| Element | First ionisation energy (eV) |
|---|---|
| uranium (U) | 6.19 |
| neptunium (Np) | 6.27 |